Within r2SCAN, a (112)-oriented surface of Ga₂Zr (space group Imma, no. 74) is found to have an electron work function of 4.3 eV.
K2Mn(SeO4)2·2H2O (space group P-1) was studied in r2SCAN+U, where its effective mass of holes in the [111] direction equals 17 m_e.
La₄SeSiTe₂ (space group P2/m, no. 10) was studied in r2SCAN+rVV10, where its plasma frequency equals 3.12 eV, its Fermi velocity vF (rms) equals 5.19 ×10⁵ m/s, its ρ0λ product equals 27.5 ×10⁻¹⁶ Ω m², its lowest plasma frequency ωp equals 2.74 eV, its largest principal value of ωp equals 3.43 eV and its ρλ product along the best axis equals 23.3 ×10⁻¹⁶ Ω m².
Within r2SCANh, O₄₇PdSb₃₂ (space group P1, no. 1) is found to have a mass per unit volume of 5.70 g/cc and an E_hull (compound itself excluded from the hull) of 35 meV/atom.
KNaTe (space group P4/nmm, no. 129) was studied in PBEsol (remark: doubtful: the k-mesh, or the interpolation on it, may be too coarse), where its reflectivity R(λ = 589 nm) equals 20.04 %, its index of refraction n for 589 nm light equals 2.615 and its k at 589 nm equals 0.119.
Within r2SCAN+rVV10, CrMo₂S₂Se₄ (space group Pc, no. 7) is found to have a mean phonon frequency ⟨ω⟩ for Cr atoms of 244 cm⁻¹, a mean phonon frequency ⟨ω⟩ for Mo atoms of 237 cm⁻¹, a mean phonon frequency ⟨ω⟩ for Se atoms of 193 cm⁻¹ and a mean phonon frequency ⟨ω⟩ for S atoms of 256 cm⁻¹.
CuPdS₃Sb (space group P2₁2₁2₁, no. 19) was studied in r2SCAN, where its mean net atomic charge of Cu from Bader analysis equals 0.57 e, its mean net atomic charge of Pd from Bader analysis equals 0.32 e, its mean net atomic charge of Sb from Bader analysis equals 1.18 e and its mean net atomic charge of S from Bader analysis equals -0.69 e.
Within r2SCAN, Ag₃GeSn₄Sr₂ (space group P-4m2, no. 115) is found to have a 4d-projected electron count per Ag site in the occupied bands of 9.8, a band center ε_4d − EF of occupied Ag states of -5.24 eV, a 5s-projected electron count per Sn site in the occupied bands of 1.6, a band center ε_5s − EF of occupied Sn states of -7.34 eV, a 5p-projected electron count per Sn site in the occupied bands of 3.2 and a band center ε_5p − EF of occupied Sn states of -2.72 eV.
C40 Ge₂Ta was studied in LDA, where its mean atomic volume equals 15 Å³ per atom. Experimentally, it has a volume of 15.79 Å³/atom (diffraction).
Within r2SCAN+rVV10, Cmc21 WP2(010) on Pm-3m LaSn3(100) is found to have a work of interfacial separation of 1.50 J/m², a smallest cross-interface atomic separation of 2.63 Å and a V_CPD of 1.75 eV.
Within r2SCAN+U, Cl₆Cs₂U (space group P-3m1, no. 164) is found to have a VBM-referenced center of mass of the occupied Cl 3p partial DOS of -2.48 eV.
CeS₃Tl₂ (space group C2/m, no. 12) was studied in HSE06, where its calculated direct band gap equals 1.21 eV, its calculated band gap with SOC equals 1.04 eV and its calculated direct gap Eg,dir with spin-orbit coupling included equals 1.08 eV.